| crystal | space group | theory | remark | result | experimental value |
|---|---|---|---|---|---|
| monoclinic Ta₂O₅ | #12 | rSCAN | doubtful: a label or description may not fit the structure that was computed | theoretical minimum direct band gap 3.809 eV | Ta2O5 (Amm2): band gap 4.0 eV (powder, diffuse reflectance) |
| orthorhombic Y₄AlTe₃ | #65 | r2SCAN+rVV10 | - | ε_1 at 633 nm 1.7; imaginary part of the relative permittivity at 633 nm 7.8 | - |
| Y4Ni3Ge | Pmm2 | r2SCAN | - | bulk modulus B 80 GPa | - |
| hexagonal HfCuZn | #187 | r2SCAN | - | average volume per atom 15.7 Å³ per atom | - |